{"compound": "Co2MnSe6", "space_group": "C2/m, monoclinic", "method": "r²SCAN+rVV10", "average volume per atom [Å³/atom]": 19.4}
{"compound": "Ba4Pt", "space_group": "Pm-3m, cubic", "method": "DFT (PBEsol)", "average volume per atom [Å³/atom]": 48.4}
{"compound": "zircon-type HfSiO4", "system": "+1% strain applied along the [001] axis", "observed": "unstrained HfSiO4 (I41/amd): volume 10.73 Å³/atom (diffraction)", "method": "MACE-MPA-0 (machine-learned potential)", "average volume per atom [Å³/atom]": 11.0}
{"compound": "In4Al2NSbAs4", "space_group": "Pm, monoclinic", "system": "+1.5% strain applied along the [100] axis", "method": "r²SCAN+SOC", "average volume per atom [Å³/atom]": 25.2}
{"compound": "BiCdS2Br", "space_group": "C2/m, monoclinic", "observed": "volume 24.94 Å³/atom (293 K, diffraction)", "method": "r²SCAN+rVV10", "average volume per atom [Å³/atom]": 24.8}
{"compound": "Hf3S5Te", "space_group": "R3, rhombohedral", "method": "PET-OMat-S+D3(BJ) (machine-learned potential)", "average volume per atom [Å³/atom]": 23.2}
{"compound": "Sc3HfCu2", "space_group": "P4/mmm, tetragonal", "method": "DFT (r2SCAN)", "average volume per atom [Å³/atom]": 19.0}
{"compound": "V3Mo2Cr4", "space_group": "P-3m1, trigonal", "system": "at a pressure of 5 GPa", "method": "DFT (r2SCAN)", "average volume per atom [Å³/atom]": 12.6}
{"compound": "SrZnC2O6", "space_group": "R-3", "method": "hybrid DFT (HSE06)", "average volume per atom [Å³/atom]": 11.7}
{"compound": "C24H24FeN6O2S2", "space_group": "P-1, triclinic", "method": "r²SCAN+rVV10", "average volume per atom [Å³/atom]": 9.7}
{"compound": "Lu6Se5", "space_group": "C2/m", "method": "DFT (r2SCAN)", "average volume per atom [Å³/atom]": 23.2}
{"compound": "C20H16Br2", "space_group": "P-1, triclinic", "observed": "volume 10.60 Å³/atom (133 K, diffraction)", "method": "rVV10", "average volume per atom [Å³/atom]": 10.2}
{"compound": "Y3RuZn2", "space_group": "P4/mmm, tetragonal", "method": "DFT (r2SCAN)", "average volume per atom [Å³/atom]": 21.6}
{"compound": "In4N2PAs", "space_group": "R3m", "method": "MACE-MPA-0 (machine-learned potential)", "average volume per atom [Å³/atom]": 21.2}
{"compound": "Al3NPAs", "space_group": "P3m1", "method": "DFT (r2SCAN)", "average volume per atom [Å³/atom]": 17.6}
{"compound": "FePd4Ni4", "space_group": "C2/m, monoclinic", "system": "-2% (100) biaxial strain", "method": "SevenNet-l3i5 (machine-learned potential)", "average volume per atom [Å³/atom]": 12.8}